First-principles data

Calculations on cubic Cu (100)/trigonal PtS2 (0001) with r2SCAN+rVV10 (remark: this method failed a lab check: work of separation) yield a work of separation of 1.40 J/m². With r2SCAN+rVV10 with HSE06 band edges, we obtain for a film of orthorhombic ScAlN2 (010) [wurtzite (10-10)] on tetragonal SnO2 (100) a valence offset (film less substrate) of 1.55 eV and a conduction offset (film less substrate) of 2.91 eV. With r²SCAN, we obtain for a-Si0.672N0.328:H (36 at.% H, mass density 2.066 g cm⁻³) (remark: a learned potential made the glass) a static dielectric constant of 7.811. Calculations on the CaRhP(100) surface [#109] (8.2 Å film) with r²SCAN yield a surface energy of 1.21 J/m². With r2SCAN+rVV10, we obtain for WMo3Te4S4 [#187] (at 600 K) (remark: metallic, and in good metals electrons carry most of the heat; the lattice part leaves out scattering by electrons, so may be too high) a lattice thermal conductivity (a) of 25 W/(m K), a lattice thermal conductivity (b) of 25 W/(m K) and a lattice thermal conductivity (c) of 0.46 W/(m K). Calculations on TaRu [#123] (-1% biaxial strain in the (100) plane) with WC yield a density of states within about 0.2 eV of the Fermi level of 1.007 states/eV per atom and a mean Fermi velocity of 4.768 10⁵ m/s. With r²SCAN, we obtain for BaAu4Si [#63] an interband ε2 (0.5 eV) of 66, an interband ε2 (0.75 eV) of 67, an interband ε2 (1 eV) of 45, an interband ε2 (1.25 eV) of 33, an interband ε2 (1.5 eV) of 26 and an interband ε2 (2 eV) of 14. With DD-RSH-CAM, we obtain for Sr4GeS5 [#139] a calculated band gap of 2.03 eV. With SOGGA, we obtain for MgLa2Y [#99] (+1.6% biaxial strain in the (001) plane) a lowest optical phonon at the zone centre (negative if imaginary) of 65.98 cm⁻¹. Calculations on K2Mn(PO4)2 [P-3] with r2SCAN+U yield a magnetic moment of 0.23 μB per atom. Calculations on C19H10AuClF4NPS [#2] with r2SCAN+rVV10 yield a calculated least direct gap of 3.18 eV and a calculated band gap with spin-orbit coupling of 3.16 eV. Calculations on InAsO4·H2O [#2] with r²SCAN yield an electron effective mass of 0.39 electron masses. Calculations on the (C_Si–P_Si) defect complex in β-Si3N4 [#176] with r²SCAN (remark: C_Si–P_Si(-5) can rearrange into a lower defect; C_Si–P_Si(-5) has rearranged away from the named sites; the host may rearrange around C_Si–P_Si(-5); C_Si–P_Si(-5) may not be converged; some electrons of C_Si–P_Si(-5) may be the host's own; some electrons of P_Si(-3) may be the host's own) yield a binding energy (positive if they attract) (C_Si(-2) + P_Si(-3) → C_Si–P_Si(-5)) of 0.27 eV. With HSE, we obtain for Te_Al in Al2SiTe [#122] a transition level above valence band (+1/0) of 0.33 eV, a transition level below conduction band (+1/0) of 1.26 eV, a transition level above valence band (0/-1) of 0.84 eV and a transition level below conduction band (0/-1) of 0.74 eV. With r²SCAN, we obtain for Ca3La3(BO3)5 [#186] an isochoric specific heat at 298 K of 0.522 J/(g K). With r2SCAN+rVV10, we obtain for TiNbNi2Zn2 [#164] a volume of 13.2 Å³ per atom. Calculations on YBr2Cl [C2/m] with r2SCAN+rVV10 yield a nearest neighbours (Y–Cl) of 2.64 Å and a nearest neighbours (Y–Br) of 2.79 Å. In experiments on Co (P63/mmc), the band gap is 0 eV (a metal, no gap). With OFR2, we obtain for Co [Pm-3n] a calculated band gap of 0.00 eV. With r2SCAN+SOC, we obtain for W3Co2Al3 [#189] (-2.4% biaxial strain in the (11-20) plane) a volume of 14.1 Å³ per atom. With r²SCAN, we obtain for Zr6CoGe2 [#189] a largest atomic moment of 0.24 μB, a magnetisation of 0.06 T and a size of the spin polarisation at Fermi level of 12 %. With r²SCAN, we obtain for Ti2WSi2 [#127] a plasma frequency of 2.80 eV, a rms Fermi velocity of 3.80 ×10⁵ m/s, a resistivity times mean free path of 24.9 ×10⁻¹⁶ Ω m², a lowest plasma frequency of 2.76 eV, a highest plasma frequency of 2.81 eV and a resistivity times mean free path along best axis of 24.1 ×10⁻¹⁶ Ω m². With LDA, we obtain for Hf_Y (next to 1 Cl) in Y2I2Cl [#12] (1 in 12) a net spin moment of the cell of 1 μB and a largest spin moment on one atom of 0.556 μB. In experiments on AlN (P63mc), the static permittivity is 8.9. With r2SCAN+D3(BJ)-ATM, we obtain for AlN [Fm-3m] a static dielectric constant of 17.4. With r²SCAN, we obtain for Na3LiMo6Se8 [#148] a density of 5.70 g/cm³, an energy above competing phases of 50 meV/atom and a cohesive energy of 4.09 eV/atom. With r²SCAN, we obtain for YPdPt4Al2 [I4/mmm] a field gradient Vzz (Y) of -2.04 ×10²¹ V/m², a field gradient's asymmetry (Y) of 0.00, a field gradient Vzz (Pd) of -10.3 ×10²¹ V/m², a field gradient's asymmetry (Pd) of 0.00, a quadrupole coupling size (Pd) of 164 MHz and a highest NQR line (Pd) of 49.2 MHz. Calculations on Cu3Si [I4/mmm] with r²SCAN yield a rms displacement at 298 K (Cu, c) of 0.083 Å, a rms displacement at 298 K (Cu, perpendicular to c) of 0.083 Å, a rms displacement at 298 K (Si, c) of 0.080 Å and a rms displacement at 298 K (Si, perpendicular to c) of 0.079 Å. Calculations on X2 phase Y2SiO5 with r²SCAN yield a hole mass (along c) of 1.5 m_e and a hole mass (along b) of 19 m_e. With r²SCAN, we obtain for Nb2VRh [#131] a magnetic moment of 0.00 μB per atom. Calculations on CrAsTe [#29] with PBEsol+DMFT yield a calculated band gap of 0.74 eV. Calculations on Y2FeNiC [#123] with r²SCAN yield a bulk modulus of 103 GPa. With r2SCAN+rVV10, we obtain for I4/m Nb5Se4(110) on Fm-3m SrS(100) (remark: this method failed a lab check: work of separation) a work of separation of 0.62 J/m². Calculations on Cu3TaTeS3 [R3m] with r²SCAN (remark: signs depend on the cell's orientation) yield an ions' part of the Pockels coefficient (r33) of 0.02 pm/V, an ions' part of the Pockels coefficient (r13) of -0.09 pm/V, an ions' part of the Pockels coefficient (r51) of -0.30 pm/V and an ions' part of the Pockels coefficient (r22) of -0.05 pm/V.